La4IrNSe2 (space group P2/m, No. 10)
functional: r2SCAN+rVV10
energy above hull: 72 meV/atom
cohesive energy: 6.00 eV/atom
states at Fermi level: 0.53 per eV per atom
unenhanced Sommerfeld coefficient: 10.00 mJ/(mol K²)
density: 7.49 g/cm³
formation energy with spin-orbit coupling: -1.646 eV/atom

TiP2 (space group Pnma, No. 62)
functional: r²SCAN
energy above hull: 0.0 meV/atom
cohesive energy: 4.70 eV/atom
states at Fermi level: 0.20 per eV per atom
unenhanced Sommerfeld coefficient: 1.38 mJ/(mol K²)
density: 4.28 g/cm³
experiment: TiP2 (phase not stated): density = 4.272 g/cm³ (X-ray)

Mn3Fe(PO4)6 (space group R3)
functional: r2SCAN+U
energy above hull: 103 meV/atom
states at Fermi level: 0.37 per eV per atom
unenhanced Sommerfeld coefficient: 29.9 mJ/(mol K²)
density: 3.23 g/cm³

TiTaWAl (space group F-43m)
functional: GGA-PBEsol
lowest optical phonon at the zone centre (negative if imaginary): 149.0 cm⁻¹
mean linear thermal expansion coefficient at 300 K: 6.619 10⁻⁶/K
mean Grüneisen parameter at 300 K: 1.580
heat capacity at constant pressure at 300 K: 94.04 J/(mol K)
entropy at 298.15 K: 122.80 J/(mol K)

Mg2TiAu3 (space group P4/mmm, No. 123)
functional: PBEsol+DMFT
electronic heat capacity coefficient γ: 18.402 mJ/(mol K²)

Cu3ScS3 (space group R-3, No. 148)
functional: r²SCAN
isochoric heat capacity (50 K): 50.4 J/(mol K)
isochoric heat capacity (100 K): 102.9 J/(mol K)
isochoric heat capacity (200 K): 147.7 J/(mol K)
isochoric heat capacity (298 K): 161.0 J/(mol K)
isochoric heat capacity (600 K): 170.8 J/(mol K)
isochoric heat capacity (1000 K): 173.6 J/(mol K)

Ir2Ge5 (space group C2/c, No. 15)
functional: r²SCAN
energy above hull: 80 meV/atom
cohesive energy: 4.95 eV/atom
states at Fermi level: 0.31 per eV per atom
unenhanced Sommerfeld coefficient: 5.18 mJ/(mol K²)
density: 10.5 g/cm³
formation energy with spin-orbit coupling: -0.140 eV/atom

Fe3CuN (space group Pm-3m, No. 221)
functional: PBEsol+DMFT
electronic heat capacity coefficient γ: 214.95 mJ/(mol K²)

glassy S-Ge-Te (21 at.% Ge and 14 at.% Te, balance S)
functional: r2SCAN+rVV10
remark: a learned potential made the glass
vibrational entropy at 300 K: 4.07 k_B per atom
zero-point energy: 39.1 meV/atom

PdTe5 (space group P2/m)
functional: PBEsol+DMFT
electronic heat capacity coefficient γ: 5.952 mJ/(mol K²)

YCu2Sn (space group Fm-3m, No. 225)
functional: PET-OMAD-S (machine-learned potential)
lowest optical phonon at the zone centre (negative if imaginary): 118.4 cm⁻¹
mean linear thermal expansion coefficient at 300 K: 17.20 10⁻⁶/K
mean Grüneisen parameter at 300 K: 2.082
heat capacity at constant pressure at 300 K: 99.68 J/(mol K)
entropy at 298.15 K: 162.20 J/(mol K)

HfNi2As2 (space group P-3m1, No. 164)
functional: PBEsol+DMFT
electronic heat capacity coefficient γ: 7.465 mJ/(mol K²)

Mg2CoSn (space group P63/mmc, No. 194), +1% uniaxial strain parallel to [11-20]
functional: PBEsol+DMFT
electronic heat capacity coefficient γ: 7.852 mJ/(mol K²)

Y3AlC (space group Pm-3m)
functional: GGA-PBEsol
lowest optical phonon at the zone centre (negative if imaginary): 101.3 cm⁻¹
heat capacity at constant pressure at 300 K: 113.55 J/(mol K)
entropy at 298.15 K: 155.10 J/(mol K)

MgAg2Te2 (space group P-3m1, No. 164)
functional: r²SCAN
lowest optical phonon at the zone centre (negative if imaginary): 58.36 cm⁻¹
mean linear thermal expansion coefficient at 300 K: 21.38 10⁻⁶/K
thermal expansion coefficient across the c axis at 300 K: 25.69 10⁻⁶/K
thermal expansion coefficient along the c axis at 300 K: 12.75 10⁻⁶/K
mean Grüneisen parameter at 300 K: 2.111
heat capacity at constant pressure at 300 K: 126.85 J/(mol K)

YNiC2 (space group Amm2, No. 38)
functional: PET-OMAD-S (machine-learned potential)
lowest optical phonon at the zone centre (negative if imaginary): 191.1 cm⁻¹
mean linear thermal expansion coefficient at 300 K: 10.87 10⁻⁶/K
mean Grüneisen parameter at 300 K: 1.924
heat capacity at constant pressure at 300 K: 77.08 J/(mol K)
entropy at 298.15 K: 80.24 J/(mol K)

chalcopyrite LiInSe2 (space group I-42d)
functional: r2SCAN, harmonic, at constant volume
harmonic heat capacity at 298 K by r2SCAN: 92.4 J/(mol K)
experiment: LiInSe2 (Pna21): heat capacity = 95.08 J/(mol K) (295 K, calorimetry)

BaAu2SiTe4 (space group I-42m, No. 121)
functional: r2SCAN+rVV10
energy above hull: 115 meV/atom
cohesive energy: 3.59 eV/atom
states at Fermi level: 0.05 per eV per atom
unenhanced Sommerfeld coefficient: 1.04 mJ/(mol K²)
density: 7.19 g/cm³
formation energy with spin-orbit coupling: -0.484 eV/atom

ilmenite NaBiO3 (space group R-3, No. 148)
functional: r²SCAN
vibrational entropy (50 K): 10.0 J/(mol K)
vibrational entropy (100 K): 32.0 J/(mol K)
vibrational entropy (200 K): 77.0 J/(mol K)
vibrational entropy (298 K): 114.0 J/(mol K)
vibrational entropy (600 K): 191.5 J/(mol K)
vibrational entropy (1000 K): 253.0 J/(mol K)

ScAu2Zn (space group Fm-3m), at: X
functional: r2SCAN, harmonic
ratio of the lowest phonon gap's upper edge to its lower (1 if there is no gap) by r2SCAN: 1.23
zero-point energy by r2SCAN: 20.6 meV per atom
vibrational entropy at 298 K by r2SCAN: 185.6 J/(mol K)
lowest phonon at X (negative if imaginary) by r2SCAN: 15 cm⁻¹

Ti3Co4Ga (space group R-3m, No. 166)
functional: r²SCAN
energy above hull: 0.0 meV/atom
cohesive energy: 4.94 eV/atom
states at Fermi level: 0.28 per eV per atom
unenhanced Sommerfeld coefficient: 5.20 mJ/(mol K²)
density: 7.28 g/cm³

MgSc2In (space group Fm-3m, No. 225)
functional: r²SCAN
lowest optical phonon at the zone centre (negative if imaginary): 157.7 cm⁻¹
mean linear thermal expansion coefficient at 300 K: 12.62 10⁻⁶/K
mean Grüneisen parameter at 300 K: 1.385
heat capacity at constant pressure at 300 K: 97.44 J/(mol K)
entropy at 298.15 K: 136.64 J/(mol K)

V5B2P (space group I4/mcm, No. 140)
functional: r²SCAN
energy above hull: 0.0 meV/atom
cohesive energy: 5.82 eV/atom
states at Fermi level: 0.26 per eV per atom
unenhanced Sommerfeld coefficient: 4.88 mJ/(mol K²)
density: 5.94 g/cm³

YNi2P2 (space group P4/nmm)
functional: r²SCAN
energy above hull: 30 meV/atom
cohesive energy: 5.10 eV/atom
states at Fermi level: 0.30 per eV per atom
unenhanced Sommerfeld coefficient: 3.55 mJ/(mol K²)
density: 6.28 g/cm³